We ran r2SCAN on DyNiAl (P-62m, hexagonal) and found that its heat of formation is -0.62 eV per atom. We ran PBEsol on ordered Ba0.5Ca0.5Te (P4/mmm, tetragonal) and found that its elastic constant C33 is 85.22 GPa, its elastic constant C44 is 12.98 GPa, its Poisson's ratio (Voigt–Reuss–Hill average) is 0.261, its polycrystalline longitudinal elastic wave velocity vl is 3.586 km/s, its polycrystalline transverse sound velocity is 2.038 km/s and its ΘD (elastic) is 202.2 K. We ran vdW-DF-cx on Ag3SF2 (Immm, orthorhombic) and found that its computed band-gap energy is 0.00 eV. We ran r2SCAN on Y3MgAu4 (R-3m, rhombohedral) and found that its g(EF) is 0.45 per eV per atom. We ran r2SCAN+U on layered perovskite Sr2VO4 and found that its computed direct band gap is 1.00 eV. Measurements on Sr2VO4 (I4/mmm) find a band gap of 0.2 eV (film, optical conductivity). When RbPbCoCl5 (C2/c, monoclinic) is calculated with r2SCAN+U+rVV10, the VB1–VB2 splitting in the spin channel of the VBM is 0.15 eV. We ran HSE06 with spin–orbit coupling on holes in SrBi2F8 (C2/m, monoclinic) and found that its maximum power factor per unit relaxation time (PF/τ) at 300 K is 10 ×10¹⁰ W/(m K² s), its maximum power factor per unit relaxation time (PF/τ) at 600 K is 20 ×10¹⁰ W/(m K² s) and its maximum power factor per unit relaxation time (PF/τ) at 900 K is 26 ×10¹⁰ W/(m K² s). When NaLa2PaSe6 (R3) is calculated with r2SCAN with spin–orbit coupling, the valence-band spin splitting is 48 meV, the valence-band linear Rashba/Dresselhaus spin-splitting coefficient is 0.26 eV Å and the conduction-band spin splitting Δc is 44 meV. When MnCo2Ga3 (P4/mmm, tetragonal) is calculated with r2SCAN, the K0 is 129 GPa. We ran PBEsol on SrLiBi (P-6m2, hexagonal) and found that its computed direct band gap is 0.415 eV. When the (110) B2 CoGa surface is calculated with r2SCAN, the surface energy per unit area is 1.60 J m-2. When Sr5Co2N4 (P4/ncc, tetragonal) (at 300 K) is calculated with r2SCAN, the cubic anharmonic force as a percentage of the harmonic force at classical thermal displacements is 21, the four-phonon share of heat-carrying phonon scattering in per cent is 6 and the percentage of lattice thermal conductivity from wave-like tunnelling is 15.